{"formula": "tetragonal BTi2", "sg": "I4/mcm, No. 140", "xc": "r2SCAN", "net magnetization [μB per atom]": 0.00}
{"formula": "LiSr(CN2)(OCN)", "sg": "Cmcm", "xc": "r2SCAN", "formation energy from the elements [eV/atom]": -1.01}
{"formula": "Mg2Zr3Ag2", "sg": "Cmmm", "xc": "r2SCAN", "real permittivity ε′ at 633 nm": -16, "imaginary part of the dielectric function at 633 nm": 25}
{"formula": "tetragonal BiKMg", "sg": "P4/nmm, No. 129", "case": "holes", "xc": "HSE06+SOC", "maximum S²σ/τ at 900 K for abs(S) ≥ 100 μV/K [×10¹⁰ W/(m K² s)]": 18}
{"formula": "Co4PtIn5", "sg": "P4/mmm", "xc": "r2SCAN", "maximum integrated spin magnetization within an atomic sphere [μ_B]": 1.30}
{"formula": "Sr3NiIrO6", "sg": "R-3c", "xc": "r²SCAN+U shifted to the HSE06 gap", "static refractive index n(0)": 2.38, "electronic contribution to the dielectric constant": 5.65, "birefringence in the long-wavelength limit": 0.617, "birefringence at 589 nm": 1.271, "absorption threshold for vertical transitions at α = 1 μm⁻¹ [eV]": 1.48, "calculated absorption onset energy minus bandgap [eV]": 0.12}
{"formula": "cubic AgIrZn2", "sg": "Fm-3m, No. 225", "xc": "r2SCAN", "Ir 5d partial density of states at the Fermi level per eV per Ir atom": 0.51, "Ag 4d partial density of states at the Fermi level per eV per Ag atom": 0.075, "Zn 3d partial density of states at the Fermi level per eV per Zn atom": 0.011}
{"formula": "GaCr3HfSe8", "sg": "R3m", "xc": "r2SCAN", "isochoric specific heat capacity (298 K) [J/(g K)]": 0.294}
{"formula": "tetragonal Ca2Ir3Si4Zn", "sg": "P-4m2, No. 115", "xc": "r2SCAN", "unscreened Drude plasma energy [eV]": 4.52, "minimum Drude plasma frequency over polarization directions [eV]": 3.23, "energy of the lowest-lying plasmon [eV]": 18.09, "plasmonic quality factor −ε1/ε2 at 633 nm": 1.0, "solar absorptivity of the opaque material [%]": 34, "daylight transmission at 10 nm thickness [%]": 41}
{"formula": "Si0.59Mg0.33B0.08O1.63 glass", "xc": "r²SCAN with HSE06's shift", "remark": "a learned potential made the glass", "calculated optical band gap (Tauc) [eV]": 6.333, "index of refraction at 633 nm": 1.544}
{"formula": "tetragonal AgBrOPb", "sg": "P4/nmm, No. 129", "xc": "r²SCAN+rVV10", "basal-plane hole effective mass [mₑ]": 6.2, "c-axis hole effective mass [mₑ]": 0.65}
{"formula": "orthorhombic CrO4Rb2", "sg": "Pnma, No. 62", "case": "holes", "xc": "r²SCAN+SOC", "remark": "The holes are so heavy that they may hop rather than move in bands, which the calculation assumes", "maximum PF/τ at 300 K [×10¹⁰ W/(m K² s)]": 7.3}
{"formula": "P6_3/mmc hafnium(10-10)/Pnma nickel monosilicide (001), lattice match 3", "xc": "r²SCAN+rVV10", "ideal work of separation (W_sep) [J/m²]": 5.68, "minimum distance across the interface d_min [angstrom]": 2.67, "contact potential difference V_CPD [eV]": -0.515}
{"formula": "cubic BiSm", "sg": "Fm-3m, No. 225", "xc": "r²SCAN+rVV10", "bulk modulus [GPa]": 59, "measured": "bulk modulus 68 GPa (synchrotron powder XRD under pressure at room temperature)"}
{"formula": "orthorhombic AcGdO3", "sg": "Pnma, No. 62", "xc": "r2SCAN", "volume per atom [Å³ per atom]": 16.5}
{"formula": "K2FeF5", "sg": "P4/mmm", "xc": "PBEsol", "volume per atom [Å³ per atom]": 17.2, "measured": "K2FeF5 (C2/m): volume 15.10 Å³/atom (296 K, diffraction)"}
{"formula": "SrMgH4", "sg": "Cmc21", "xc": "r2SCAN", "root mean square displacement (RMSD) of H along the crystallographic a axis at 298 K [angstrom]": 0.164, "rms displacement of H along the b axis at 298 K [angstrom]": 0.187, "u_rms,∥c(H, 298 K) [angstrom]": 0.167}
{"formula": "ScZrIn", "sg": "P63/mmc", "case": "(10-10) surface, 13.0 Å film", "xc": "vdW-DF2", "remark": "doubtful: the cells may differ in a second way, such as a distortion that only some of them made, so their differences needn't come from the stated change", "electronic DOS in a window of about ±0.2 eV centered on the Fermi energy [states/eV per atom]": 1.456}
{"formula": "orthorhombic Co13Ir3", "sg": "Cmm2, No. 35", "xc": "PBEsol", "electronic DOS in a window of about ±0.4 eV centered on the Fermi energy [states/eV per atom]": 1.166, "spin polarization near the Fermi level [%]": -17.18, "maximum local spin moment [μ_B]": 1.714}
{"formula": "PdBiAs2", "sg": "C2/m", "xc": "r2SCAN", "width of the energy range where the principal components of Re ε differ in sign [eV]": 0.00, "mean imaginary dielectric constant ε₂ due to interband transitions at wavelengths of 800 to 2500 nm": 30}
{"formula": "trigonal MgNiO9Ti3Zn", "sg": "P3, No. 143", "xc": "r²SCAN+U", "G-modulus [GPa]": 82, "modulus of elasticity [GPa]": 214}
{"formula": "orthorhombic AgLuOS", "sg": "Cmme, No. 67", "xc": "WC", "remark": "doubtful: it includes the strain energy of another functional's geometry", "formation energy from the elements [eV/atom]": -1.99}
{"formula": "Ag3RuF6", "sg": "P21/c", "xc": "r²SCAN shifted to the HSE06 gap", "calculated absorption onset energy minus bandgap [eV]": 0.50, "absorption threshold for vertical transitions at α = 10 μm⁻¹ [eV]": 4.38, "coefficient of direct absorption for 589 nm light [per μm]": 0.22, "ideal solar conversion efficiency of a 0.5 micron thick PV cell without phonon-assisted absorption [%]": 11.4}
{"formula": "Na2Cu4S3", "sg": "C2/m", "case": "Cu vacancy, site 4i at 0.48 0 0.62", "xc": "HSE06", "(0/-) defect level above the top of the valence band [eV]": 0.03, "(0/-) defect level below the bottom of the conduction band [eV]": 0.74}